Simulation summary

- trigonal ScZr₂Ir₃ (P3̄m1, #164): DFT-r2SCAN Im ε_inter at ħω = 0.5 eV 50, Im ε_inter at ħω = 0.75 eV 25, Im ε_inter at ħω = 1 eV 15, Im ε_inter at ħω = 1.25 eV 14, Im ε_inter at ħω = 1.5 eV 9.7, Im ε_inter at ħω = 2 eV 8.0
- Cu3TaS3Te (R3m): DFT-r2SCAN length of lattice vector a 8.072 Å, lattice parameter c 9.370 Å, ρ 5.610 g cm⁻³, average nearest-neighbor distance 2.355 Å, average distance between S and its 4 nearest neighbours 2.340 Å
- tetragonal ordered AgGa₀.₅Al₀.₅Se₂ (I4̄, #82): DFT-r2SCAN refractive index for light polarized perpendicular to the c axis 2.636, n (E ∥ c) 2.584
- Co2AlSi2 (P-3m1): DFT-r2SCAN ρ(300 K) 8 μΩ-cm
- orthorhombic K₂ReOCl₅(001) surface (Pnma, #62), Cl-terminated, with O, Cl and Cl beneath, from the bulk band edges: r2SCAN+rVV10 surface ionisation energy 5.6 eV
- SrZnOS (Cmcm): r2SCAN + SOC r2SCAN+SOC band gap 2.99 eV
- orthorhombic Ca₃Zn₂Sn₃ (Cmcm, #63): DFT-r2SCAN N(EF) 0.18 per eV per atom
- monoclinic Sc₂Ru₂C₃ (C2/m, #12): DFT-r2SCAN modulus of elasticity in shear 91.7 GPa, Young's modulus 235 GPa, negative ratio of transverse to axial strain 0.28, ρ 6.20 g cm⁻³, inverse volume compressibility 175 GPa, elastic anisotropy (universal index) 0.72
- monoclinic AlTaO₄ (C2/m, #12), Na in an interstitial position: DFT-r2SCAN ΔV on adding one Na atom 2.4 Å³, change in total magnetization of the cell upon insertion of one Na atom 0.00 Bohr magnetons
- hexagonal Nb₃V₂Si₃ (P6₃/mcm, #193): DFT-r2SCAN ρ 6.56 g cm⁻³
- triclinic Li₆Zr₆HCl₁₈ (P1, #1): r2SCAN and HSE06 wavenumber of the highest-lying longitudinal polar phonon 814 cm-1
- monoclinic Gd₃CI₃ (P2₁/m, #11): r2SCAN+rVV10 bulk modulus 36 GPa
- hexagonal Hf₃Au₄Ge₂ (P6̄2m, #189): DFT-r2SCAN (ρλ)_max (worst transport axis) 47.5 ×10⁻¹⁶ Ω m²
- spinel ZnCr2S4 (Fd-3m): optB86b-vdW (remark: in its own antiferromagnetic order) net spin moment 0.0 μB/atom [experimental value: saturation moment per atom = 0.8571 μB (single crystal, in a saturating field, 1.5 K, pulsed-field magnetisation)]
- amorphous aluminum silicon hafnium lanthanum oxynitride (Si/(Al+Si+Hf+La) = 0.14, Hf/(Al+Si+Hf+La) = 0.09, La/(Al+Si+Hf+La) = 0.07, N/(N+O) = 0.16): r2SCAN+rVV10 (remark: a learned potential made the glass) harmonic vibrational heat capacity per unit mass at 500 K 0.721 J/(g K), harmonic vibrational heat capacity per unit mass at 600 K 0.759 J/(g K)
- Cs₂AgBiBr₆ double perovskite: optB88-vdW length of lattice vector a 11.327 Å [experimental value: a = 11.25 Å (cubic double perovskite, single crystal, 298 K)]
- Ni14IrGa (Amm2): DFT-r2SCAN N(EF) 1.14 per eV per atom
- Ba3Gd4O9 (R32): DFT-r2SCAN me* (∥ ab) 0.89 m0, effective electron mass in the c direction 0.58 m0
- tetragonal PtSO₄ (P4₂/m, #84), hole transport: HSE06 + SOC Seebeck coefficient S at T = 900 K and doping concentration 1e+18 cm⁻³ 837 μV K⁻¹, Seebeck coefficient S at T = 900 K and doping concentration 1e+19 cm⁻³ 638 μV K⁻¹, Seebeck coefficient S at T = 900 K and doping concentration 1e+20 cm⁻³ 440 μV K⁻¹, Seebeck coefficient S at T = 900 K and doping concentration 1e+21 cm⁻³ 243 μV K⁻¹
- tetragonal Mg₂In₅ (P4/mbm, #127): DFT-r2SCAN Bader volume averaged over Mg sites 7.4 Å³, Bader volume averaged over In sites 31.2 Å³
- monoclinic ordered Rb₀.₅K₁.₅InBr₃ (C2/m, #12): r2SCAN+rVV10 E above hull 37 meV/atom, cohesive energy of the solid 3.02 eV per atom, ρ 3.50 g cm⁻³
- monoclinic BaLaBS₄ (P2₁/m, #11), T = 300 K: DFT-r2SCAN upper cut-off frequency enclosing 50% of the integrated spectral thermal conductivity κ(ω) for 100 nm grains 40 cm-1, upper cut-off frequency enclosing 90% of the integrated spectral thermal conductivity κ(ω) for 100 nm grains 200 cm-1
- orthorhombic Mg₂ZnO₃ (Cmc2₁, #36): DFT-r2SCAN dE_g/dP 30.1 meV/GPa, theoretical dE_g/d ln V -3.97 eV, theoretical hydrostatic deformation potential of the lowest direct gap (dE/d ln V) -3.97 eV, inverse volume compressibility 132 GPa
- hexagonal Na₆CrP₄ (P6₃mc, #186): DFT-r2SCAN me* (∥ ab) 4.2 m0, effective electron mass in the c direction 1.7 m0